Simulation summary

Within revTPSS, scheelite-type barium tungstate is found to have an isotropic shear modulus of 24.0 GPa, an isotropic Young's modulus of 63.3 GPa, an isotropic Poisson's ratio of 0.319, an elastic constant C11 of 91.7 GPa, an elastic constant C12 of 53.4 GPa and an elastic constant C13 of 40.4 GPa.
epsilon-FeSi (P213) was studied in r2SCAN+rVV10, where its isotropic shear modulus equals 137 GPa, its isotropic Young's modulus equals 336 GPa, its isotropic Poisson's ratio equals 0.223, its elastic constant C11 equals 377 GPa, its elastic constant C12 equals 115 GPa and its elastic constant C13 equals 115 GPa. Measurements on FeSi (P213) find a shear modulus of 116.5 GPa (ultrasonic interferometry with synchrotron X-rays), a Young's modulus of 312 GPa (polycrystal, 273 K, flexural resonance), a C11 of 346.3 GPa (single crystal, 6.5 K, ultrasonic pulse-echo) and a C12 of 112.9 GPa (single crystal, 292.8 K, ultrasonic pulse-echo).
Within revPBE, C16 copper dialuminide is found to have an isotropic shear modulus of 37.0 GPa, an isotropic Young's modulus of 98.4 GPa, an isotropic Poisson's ratio of 0.329, an elastic constant C11 of 164 GPa, an elastic constant C12 of 70.3 GPa and an elastic constant C13 of 57.1 GPa. As measured, it has a shear modulus of 41.4 GPa (4.2 K, ultrasonic pulse-echo), a Young's modulus of 110 GPa and a Poisson's ratio of 0.34 (4.2 K, ultrasonic pulse-echo).
Within PBE+D3, holmium phosphate (HoPO4) (I41/amd) is found to have an isotropic shear modulus of 65.8 GPa, an isotropic Young's modulus of 172 GPa, an isotropic Poisson's ratio of 0.308, an elastic constant C11 of 282 GPa, an elastic constant C12 of 30.0 GPa and an elastic constant C13 of 98.6 GPa. When it is measured, the Young's modulus is 170 GPa (polycrystal, 98% dense) and the Poisson's ratio is 0.299 (polycrystal, 98% dense).
cubic BaTiO3 (Pm-3m) was studied in B3LYP, where its isotropic shear modulus equals 113 GPa, its isotropic Young's modulus equals 278 GPa, its isotropic Poisson's ratio equals 0.233, its elastic constant C11 equals 293 GPa, its elastic constant C12 equals 114 GPa and its elastic constant C13 equals 114 GPa. When it is measured, the Young's modulus is 120 GPa (cubic, ceramic, above Tc), the C11 is 214 GPa (cubic) and the C12 is 140 GPa (cubic). When BaTiO3 (P4mm) is measured, the shear modulus is 38 GPa (ceramic, 298 K, about 99% dense, ultrasonic) and the Poisson's ratio is 0.31 (polycrystal).
zinc-blende mercury selenide (F-43m) was studied in revTPSS, where its isotropic shear modulus equals 12.9 GPa, its isotropic Young's modulus equals 35.4 GPa, its isotropic Poisson's ratio equals 0.372, its elastic constant C11 equals 54.8 GPa, its elastic constant C12 equals 41.5 GPa and its elastic constant C13 equals 41.5 GPa. Experimentally, it has a shear modulus of 14.8 GPa (isotropic average of measured elastic constants), a Poisson's ratio of 0.361 (isotropic average of measured elastic constants), a C11 of 69 GPa (0 K, 10 MHz ultrasonic pulse-echo) and a C12 of 44 GPa (300 K).
cubic Laves phase LaAl2 (Fd-3m) was studied in DFT-PBEsol, where its isotropic shear modulus equals 47.6 GPa, its isotropic Young's modulus equals 117 GPa, its isotropic Poisson's ratio equals 0.227, its elastic constant C11 equals 147 GPa, its elastic constant C12 equals 33.9 GPa and its elastic constant C13 equals 33.9 GPa. In the lab, it shows a C11 of 144 GPa.
Within HSEsol, Bi2MnTe4 (R-3m) is found to have an isotropic shear modulus of 19.8 GPa, an isotropic Young's modulus of 49.1 GPa, an isotropic Poisson's ratio of 0.240, an elastic constant C11 of 74.7 GPa, an elastic constant C12 of 23.6 GPa and an elastic constant C13 of 18.7 GPa.
blythite (Mn5Si3O12) was studied in rVV10, where its isotropic shear modulus equals 49.6 GPa, its isotropic Young's modulus equals 133 GPa and its isotropic Poisson's ratio equals 0.342.
Within MS2, A15 trimolybdenum silicide (Pm-3n) is found to have an isotropic shear modulus of 141 GPa, an isotropic Young's modulus of 359 GPa, an isotropic Poisson's ratio of 0.276, an elastic constant C11 of 506 GPa, an elastic constant C12 of 148 GPa and an elastic constant C13 of 148 GPa. Measurements on Mo3Si (Pm-3n) find a Young's modulus of 295 GPa (A15) and a C11 of 505 GPa (single crystal, nanoindentation).
α-Sr3(PO4)2 (R-3m) was studied in PBE0, where its isotropic shear modulus equals 43.7 GPa, its isotropic Young's modulus equals 113 GPa, its isotropic Poisson's ratio equals 0.291, its elastic constant C11 equals 148 GPa, its elastic constant C12 equals 64.7 GPa and its elastic constant C13 equals 50.6 GPa.
B1 niobium carbide was studied in AM05, where its isotropic shear modulus equals 219 GPa, its isotropic Young's modulus equals 537 GPa, its isotropic Poisson's ratio equals 0.224, its elastic constant C11 equals 727 GPa, its elastic constant C12 equals 123 GPa and its elastic constant C13 equals 123 GPa. When NbC (Fm-3m) is measured, the shear modulus is 200 GPa (cubic, 293 K), the Young's modulus is 580 GPa, the Poisson's ratio is 0.227, the C11 is 620 GPa (rock salt, single crystal) and the C12 is 200 GPa (rock salt, single crystal).
beta-gallium(II) sulfide (P63/mmc) was studied in rev-vdW-DF2, where its isotropic shear modulus equals 21.4 GPa, its isotropic Young's modulus equals 52.8 GPa, its isotropic Poisson's ratio equals 0.236, its elastic constant C11 equals 109 GPa, its elastic constant C12 equals 28.3 GPa and its elastic constant C13 equals 9.7 GPa. Measurements on it find a C11 of 157 GPa (β, single crystal, Brillouin scattering), a C12 of 35.7 GPa (single crystal) and a C13 of 14.3 GPa (single crystal).
Within r2SCANh, cubic vanadium nitride is found to have an isotropic shear modulus of 180 GPa, an isotropic Young's modulus of 442 GPa and an isotropic Poisson's ratio of 0.227. In experiments on VN (Fm-3m), the shear modulus is 142 GPa (NaCl type) and the Young's modulus is 357 GPa (NaCl type). In experiments on VN (Fm-3m), the Poisson's ratio is 0.256 (film, VRH average of measured elastic constants).
antifluorite sodium sulfide was studied in OFR2, where its isotropic shear modulus equals 19.7 GPa, its isotropic Young's modulus equals 49.6 GPa, its isotropic Poisson's ratio equals 0.256, its elastic constant C11 equals 61.4 GPa, its elastic constant C12 equals 20.0 GPa and its elastic constant C13 equals 20.0 GPa. In the lab, it shows a C11 of 81.4 GPa (antifluorite) and a C12 of 33.4 GPa (antifluorite).
Within vdW-DF3-opt2, helvite (Be3Mn4Si3O12S) is found to have an isotropic shear modulus of 42.3 GPa, an isotropic Young's modulus of 113 GPa, an isotropic Poisson's ratio of 0.338, an elastic constant C11 of 159 GPa, an elastic constant C12 of 95.5 GPa and an elastic constant C13 of 95.5 GPa.
Within vdW-DF-cx, chalcopyrite CuInSe2 (I-42d) is found to have an isotropic shear modulus of 20.5 GPa, an isotropic Young's modulus of 55.3 GPa, an isotropic Poisson's ratio of 0.348, an elastic constant C11 of 76.0 GPa, an elastic constant C12 of 52.4 GPa and an elastic constant C13 of 52.5 GPa. When CuInSe2 (I-42d) is measured, the shear modulus is 21.81 GPa (polycrystal, 295 K, from pulse-echo speeds of sound), the Young's modulus is 68.8 GPa (chalcopyrite, ultrasound) and the Poisson's ratio is 0.35 (polycrystal, 295 K, from pulse-echo speeds of sound).
Within vdW-DF2, B2 cesium iodide is found to have an isotropic shear modulus of 6.95 GPa, an isotropic Young's modulus of 17.6 GPa, an isotropic Poisson's ratio of 0.265, an elastic constant C11 of 23.9 GPa, an elastic constant C12 of 6.8 GPa and an elastic constant C13 of 6.8 GPa. In the lab, CsI (Pm-3m) shows a shear modulus of 7.24 GPa (CsCl type, 298 K, Hill average of measured single-crystal constants, ultrasonic pulse), a Young's modulus of 18 GPa, a Poisson's ratio of 0.26 (CsCl type), a C11 of 24.6 GPa (300 K) and a C12 of 6.7 GPa (single crystal, 298 K, adiabatic).
chromium arsenide (CrAs) (Pnma) was studied in AM05, where its isotropic shear modulus equals 98.5 GPa, its isotropic Young's modulus equals 233 GPa, its isotropic Poisson's ratio equals 0.184, its elastic constant C11 equals 251 GPa, its elastic constant C12 equals 93.2 GPa and its elastic constant C13 equals 77.0 GPa.
Within revPBE+D3, CeOs4P12 (Im-3) is found to have an isotropic shear modulus of 128 GPa, an isotropic Young's modulus of 317 GPa, an isotropic Poisson's ratio of 0.236, an elastic constant C11 of 378 GPa, an elastic constant C12 of 111 GPa and an elastic constant C13 of 111 GPa.
K2Cd(CN)4 (Fd-3m) was studied in hybrid DFT (HSE06), where its isotropic shear modulus equals 3.59 GPa, its isotropic Young's modulus equals 10.0 GPa, its isotropic Poisson's ratio equals 0.393, its elastic constant C11 equals 21.4 GPa, its elastic constant C12 equals 12.6 GPa and its elastic constant C13 equals 12.6 GPa.
Within r2SCAN+rVV10, rock-salt ZrN (Fm-3m) is found to have an isotropic shear modulus of 159 GPa, an isotropic Young's modulus of 399 GPa, an isotropic Poisson's ratio of 0.253, an elastic constant C11 of 571 GPa, an elastic constant C12 of 118 GPa and an elastic constant C13 of 118 GPa. In experiments on it, the shear modulus is 160 GPa, the Young's modulus is 510 GPa (fcc), the Poisson's ratio is 0.26, the C11 is 471 GPa (rock salt) and the C12 is 88 GPa (rock salt).
jamesonite (Pb4FeSb6S14) was studied in HSEsol, where its isotropic shear modulus equals 17.9 GPa, its isotropic Young's modulus equals 45.9 GPa, its isotropic Poisson's ratio equals 0.281, its elastic constant C11 equals 61.7 GPa, its elastic constant C12 equals 20.7 GPa and its elastic constant C13 equals 31.5 GPa.
Within vdW-DF2, α-dysprosium is found to have an isotropic shear modulus of 23.2 GPa, an isotropic Young's modulus of 58.5 GPa, an isotropic Poisson's ratio of 0.262, an elastic constant C11 of 68.4 GPa, an elastic constant C12 of 22.2 GPa and an elastic constant C13 of 27.1 GPa. In the lab, Dy (P63/mmc) shows a shear modulus of 25.5 GPa (polycrystal, 298 K), a Young's modulus of 63 GPa (293 K), a Poisson's ratio of 0.243 (derived from other measured elastic data), a C11 of 74.66 GPa (hexagonal, single crystal, 298 K), a C12 of 26.16 GPa (hexagonal, single crystal, 298 K) and a C13 of 21.8 GPa (hexagonal, single crystal, 298 K).